Simulation summary

When Cs2KTbCl6 [Fm-3m] is calculated with r²SCAN+rVV10, the ΔE_f is -2.54 eV/atom. When a random alloy of (TiₓHf₁₋ₓ)₂Cu (x = 0.238) [I4/mmm, tetragonal] is calculated with r2SCAN meta-GGA, the ΔE_f is -0.13 eV/atom. We ran r2SCAN meta-GGA on Y₆MnGa₂ [P6̄2m, hexagonal] and found that its ΔE_f is -0.32 eV/atom. We ran r²SCAN+rVV10 on MnWSiS₆ [Pc, monoclinic] and found that its ΔE_f is -0.80 eV/atom. When Al₂Ga₂P₃As [P3m1, trigonal] is calculated with RPA@r²SCAN, the ΔE_f is -0.62 eV/atom. We ran r²SCAN+rVV10 on KYTeS [R3m, rhombohedral] and found that its ΔE_f is -1.90 eV/atom. When BaCo₄Pt₂ [P3̄, trigonal] is calculated with r2SCAN meta-GGA, the ΔE_f is -0.31 eV/atom. We ran r2SCAN meta-GGA on V₃Ni₁₀Cu₅Pb₂ [Amm2, orthorhombic] and found that its ΔE_f is -0.12 eV/atom. When a random alloy of CoRhMnAl [Fm3̄m, cubic] is calculated with r2SCAN meta-GGA, the ΔE_f is -0.58 eV/atom. We ran r²SCAN+U on La₂MgNiO₆ [R3̄, rhombohedral] and found that its ΔE_f is -2.83 eV/atom. We ran r²SCAN+U on Ra₄YbMn₃O₁₂ [R3̄m, rhombohedral] and found that its ΔE_f is -2.61 eV/atom. We ran r²SCAN+rVV10 on Cs3Cu2Br5 [Pnma] and found that its ΔE_f is -1.39 eV/atom. We ran RPA@PBEsol on PdPtNi₆ [P6̄m2, hexagonal] (spins ferromagnetic) (remark: doubtful: it includes the strain energy of another functional's geometry) and found that its ΔE_f is -0.02 eV/atom. We ran DFT (PBEsol) on MgHg₂ZnTe₄ [P3m1, trigonal] and found that its ΔE_f is -0.34 eV/atom. When CuNi₄O₈ [Cm, monoclinic] is calculated with r²SCAN+U, the ΔE_f is -0.81 eV/atom. We ran r²SCAN+rVV10 on Cs₃Y₂ThS₆ [C2/m, monoclinic] and found that its ΔE_f is -2.10 eV/atom. We ran r2SCAN meta-GGA on NbVMn2 [Pmma] and found that its ΔE_f is -0.04 eV/atom. We ran r2SCAN meta-GGA on LaMg2PtIn [I4mm] and found that its ΔE_f is -0.68 eV/atom. We ran r²SCAN+D4 on BiSb3Te6 [Pm] and found that its ΔE_f is -0.17 eV/atom. We ran r²SCAN+rVV10 on CeSn₂I₈ [C2/m, monoclinic] and found that its ΔE_f is -0.81 eV/atom. When MgGa₁₂ [Im3̄, cubic] is calculated with r2SCAN meta-GGA, the ΔE_f is 0.07 eV/atom. When Co₇PtB [F4̄3m, cubic] is calculated with r2SCAN meta-GGA, the ΔE_f is 0.06 eV/atom. We ran DFT (PBEsol) on Ba₂MgInAu₄Zn₄ [C2/m, monoclinic] and found that its ΔE_f is -0.45 eV/atom. We ran r²SCAN+rVV10 on rock-salt KBr [Fm3̄m, cubic] and found that its ΔE_f is -1.98 eV/atom. In the lab, KBr (Fm-3m) shows a formation enthalpy of -393.9 kJ/mol (compiled standard enthalpy).